Calculated properties

When Na2VNbO6 (space group Fm-3m) is calculated with SevenNet-0 (machine-learned potential), the volume is 11.8 Å3/atom.

We ran r²SCANh on Ga3 Li1 P4 Zn1 (space group #215) and found that its volume is 18.6 Å3/atom.

In experiments on Pt3Sn (Pm-3m) at ambient pressure, the volume is 16.00 Å³/atom (diffraction). We ran optB88-vdW on L12 Pt3Sn (space group #221) (at 9 GPa) and found that its volume is 16.4 Å3/atom.

When MgGeN2 (magnesium germanium nitride) (space group #160) (-1.5% biaxial strain in the (0001) plane) is calculated with GGA-PBE, the volume is 12.1 Å3/atom.

When K2 O6 P1 V1 (P21/c) is measured, the volume is 16.20 Å³/atom (296 K, diffraction). We ran r2SCAN meta-GGA on K2 O6 P1 V1 (space group #7) and found that its volume is 15.4 Å3/atom.

When Cl2 K4 S1 (space group #166) is calculated with r²SCAN+rVV10, the volume is 35.9 Å3/atom.

Experimentally, CaO (Fm-3m) at ambient pressure has a volume of 13.94 Å³/atom (298 K, diffraction). When rocksalt calcia (space group #225) (at 15 GPa) is calculated with PBE+D3, the volume is 12.5 Å3/atom.

When Ba1 Rh3 Si2 (space group #191) is calculated with GGA-PBEsol, the volume is 16.9 Å3/atom.

We ran PET-OMAD-S (machine-learned potential) on B6 Mo2 Ta1 (space group #166) and found that its volume is 8.8 Å3/atom.

When Fe1 Li1 S2 (space group #146) is calculated with r2SCAN meta-GGA, the volume is 24.1 Å3/atom.

We ran r2SCAN meta-GGA on Ag2 Cl2 O4 Sr3 (space group #139) and found that its volume is 17.5 Å3/atom.

When Y2GeO5 (C2/c) is measured, the volume is 14.09 Å³/atom (300 K, diffraction). When Y2GeO5 (yttrium oxyorthogermanate) (space group #15) is calculated with r2SCAN meta-GGA, the volume is 14.1 Å3/atom.